Task: estimate the r²SCAN+U result for CoSn(BO3)2 in R-3, #148.
Answer: bulk-to-shear modulus ratio 2.05, longitudinal elastic wave velocity (vl) 7.41 km s⁻¹, transverse wave speed cT 4.03 km s⁻¹, Debye velocity 4.49 km s⁻¹, Debye temperature 628 K and theoretical minimum κL 1.9 W/mK

Q: What does r²SCAN+rVV10 give for KLaSe2 in R-3m, #166?
A: The bulk modulus is 36 GPa.

Q: What does r²SCAN give for W3Cr4 in I4/mmm, #139?
A: The resistivity–mean free path product along the worst axis is 38.0 ×10⁻¹⁶ Ω m².

Task: estimate the r²SCAN result for Ca2CuZn5 in Cmcm.
Answer: real part of the dielectric function at 633 nm -17 and absorptive part ε2 of the complex permittivity for 633 nm light 13

Q: What does r²SCAN+rVV10 give for Ba3CuAu in C2/m, #12?
A: The volume per atom is 39.9 Å³/atom.

Task: estimate the PET-MAD-S 1.6 (machine-learned potential) result for a two-dimensional crystal of ScGeBiTe4 (+0.5% biaxial strain in its plane).
Answer: strain energy 0.335 meV per atom and average in-plane stress (tensile positive) 0.463 N/m

Task: estimate the HSE06+SOC result for p-type conduction in HfZrON2 in I4mm, #107.
Answer: thermoelectric power at 600 K and a carrier density of 1e+18 cm⁻³ 740 uV/K, thermoelectric power at 600 K and a carrier density of 1e+19 cm⁻³ 541 uV/K, thermoelectric power at 600 K and a carrier density of 1e+20 cm⁻³ 343 uV/K and thermoelectric power at 600 K and a carrier density of 1e+21 cm⁻³ 148 uV/K

Task: estimate the r²SCAN+rVV10 shifted to the HSE06 gap result for NaBi2PaS6 in R3, #146.
Answer: n∞ 2.82, optical permittivity ε_opt 7.94, real refractive index (589 nm) 3.16, long-wavelength refractive-index anisotropy 0.045, optical anisotropy Δn (589 nm) 0.048 and direct optical absorption onset E_onset at 1 μm⁻¹ 2.66 eV

Task: estimate the r²SCAN+U result for LiNiScF6 in P42nm, #102.
Answer: effective mass of electrons in the (001) plane 5.6 m₀ and me*[001] 11 m₀

Q: What does r²SCAN+rVV10 with HSE06 band edges give for a magnesium-on-yttrium substitution (Mg_Y) in YPSe3S in P-1, #2 (in the growth that favours it most) (remark: further charges may be stable)?
A: The defect formation energy at mid-gap is 0.92 eV.

Task: estimate the DFT-LDA result for Cr2GeC MAX phase.
Answer: bulk modulus 235 GPa
When it is measured, the bulk modulus is 169 GPa (powder, synchrotron XRD in a diamond anvil cell to 48 GPa).

Task: estimate the r²SCAN result for Zr3Co2Zn (110) in P4/mmm, #123.
Answer: E_surf 1.87 J/m2

Q: What does r²SCAN give for ScVP2O8 in C2/m, #12?
A: The theoretical band-gap energy is 1.01 eV.

Q: What does HSE give for interstitial tin (Sn_i) diffusion in ZnO (wurtzite, charge state +4) (remark: r2SCAN's barrier changed by +0.32 eV from the smaller supercell to the larger, so it may not be converged in the cell's size; In r2SCAN another form that isn't compact lies up to 0.3 eV below the one that the barrier counts from; this method missed its lab check)?
A: The (0 0 1) in-plane migration barrier is 1.75 eV.

Task: estimate the r²SCAN result for TiTaCo2Ir2Zn2 in P-4m2, #115.
Answer: log-log slope of magnetic moment versus volume 1.75 and bulk modulus of elasticity 212 GPa

Task: estimate the r²SCAN+rVV10 with HSE06 band edges result for hexagonal Ti (10-10) on a rhombohedral CuRhO2 (01-12) substrate (remark: this method failed a lab check: a barrier's change between two metals on one substrate).
Answer: electron barrier height 0.844 eV and hole barrier height 1.45 eV